Computed values

| compound | symmetry | case | functional | remark | result | experimental value |
|---|---|---|---|---|---|---|
| vanadium(IV) fluoride | I4/mmm, #139 | - | r2SCAN+U+rVV10 shifted to the HSE06 gap | - | ordinary index no at 589 nm (E ⊥ c) 1.62; index of refraction for c-polarized light (589 nm) 1.94 | - |
| 3R-tungsten(IV) selenide | - | Ni_W | r2SCAN+rVV10 with HSE06 band edges | - | number of unpaired electrons in the +1 charge state 1 | - |
| Au5W | Cmmm, #65 | - | optB86b-vdW | - | ΔHf 0.35 eV per atom | - |
| Fe2MnGe3 | Cmmm, #65 | - | r2SCAN meta-GGA | - | largest site-resolved magnetic moment 2.50 μB; magnetic polarization J 0.00 T; magnitude of the spin polarization at the Fermi level 0.00 %; ferromagnetic stabilization energy relative to the lowest competing magnetic order -8 meV per magnetic atom | - |
| Sc6Mg7 | R-3m | - | r2SCAN meta-GGA | - | interband part of Im ε(ω) at a photon energy of 0.5 eV 92; interband part of Im ε(ω) at a photon energy of 0.75 eV 46; interband part of Im ε(ω) at a photon energy of 1 eV 20; interband part of Im ε(ω) at a photon energy of 1.25 eV 14; interband part of Im ε(ω) at a photon energy of 1.5 eV 13; interband part of Im ε(ω) at a photon energy of 2 eV 11 | - |
| YSi2Ge2 | P-3m1, #164 | - | MACE-MPA-0 (machine-learned potential) | - | ΔHf -0.15 eV per atom | - |
| AlCr3N2 | P63/mmc, #194 | at the lattice parameters of Ti3AlN2 | r2SCAN meta-GGA | - | mean NN distance 2.187 Å; average first-shell bond length around the Cr site 2.090 Å | - |
| AgPd2Y8 | C2/m, #12 | - | r2SCAN meta-GGA | - | occupation n_4d per Y atom 2.0; centroid of the occupied Y 4d PDOS (EF = 0) -1.27 eV; occupation n_4d per Pd atom 9.2; centroid of the occupied Pd 4d PDOS (EF = 0) -3.42 eV; occupation n_4d per Ag atom 9.7; centroid of the occupied Ag 4d PDOS (EF = 0) -5.15 eV | - |
| Ti2ScSi2 | P4/mbm, #127 | - | r2SCAN meta-GGA | - | ΔHf -0.72 eV per atom | - |
| BaMgAgGa2 | Imm2 | - | r2SCAN meta-GGA | - | compression modulus 48 GPa | - |
| Ga7Ag5Sr | Imm2, #44 | - | r2SCAN meta-GGA | - | unscreened Drude plasma energy 4.64 eV; lowest principal unscreened plasma frequency 4.35 eV; lowest bulk plasmon energy 11.88 eV; −ε′/ε″ (633 nm) 0.70; absorptance averaged over the solar spectrum in the opaque limit 26 %; visible light transmittance of a 10 nm film 17 % | - |
| vanadyl trifluoride | Cmc21, #36 | - | r2SCAN+rVV10 | - | mean atomic volume 12.0 Å^3/atom | VOF3 (P21/c): volume = 13.02 Å³/atom (183 K, diffraction) |
| film of NiAs(10-10) [P63/mmc] on GeTe(110) [Fm-3m] | - | - | r2SCAN+rVV10 | this method failed a lab check: work of separation | work of separation per unit area 0.81 J/m2 | - |
| zincblende gallium monophosphide | - | Zn_i diffusion, +2 charge state | HSE06 hybrid DFT | - | migration energy Em for 3D transport 0.66 eV | - |
| zirconium chloride | I-42m, #121 | - | PET-OMAD-S+D3(BJ) (machine-learned potential) | without LO-TO splitting | highest phonon wavenumber at q = 0 (without LO–TO splitting) 406 cm^-1 | - |
| film of C(0001) [P63/mmc] on RhF3(0001) [R-3c] | - | - | r2SCAN+rVV10 | this method failed a lab check: work of separation | work of separation per unit area 0.592 J/m2 | - |